* tetragonal GdLuGaAlO₆ in I4₁/a: HSE06 volume per atom 11.9 Å³/atom
* MgNiIn3 in P21/m: r2SCAN volume per atom 20.8 Å³/atom
* monoclinic Hf₃Zr₃Pt₄Ni₂ in Pm, 1 + 1 superlattice: r2SCAN+rVV10 volume per atom 17.9 Å³/atom
* rhombohedral MgSe in R3m: SCAN volume per atom 26.0 Å³/atom
* monoclinic Al₂MoO₅ in C2/c: r2SCAN volume per atom 9.4 Å³/atom
* monoclinic C₉H₆Cl₂N₂S in P2₁/c: r2SCAN+rVV10 volume per atom 12.0 Å³/atom
* cubic CdO in Pm-3n: PET-OMAD-S (machine-learned potential) volume per atom 19.9 Å³/atom [measured: CdO (Fm-3m): volume 12.94 Å³/atom (diffraction)]
* rhombohedral RbCeTe₂ in R-3m: r2SCAN+rVV10 volume per atom 39.7 Å³/atom [measured: volume 39.57 Å³/atom (diffraction)]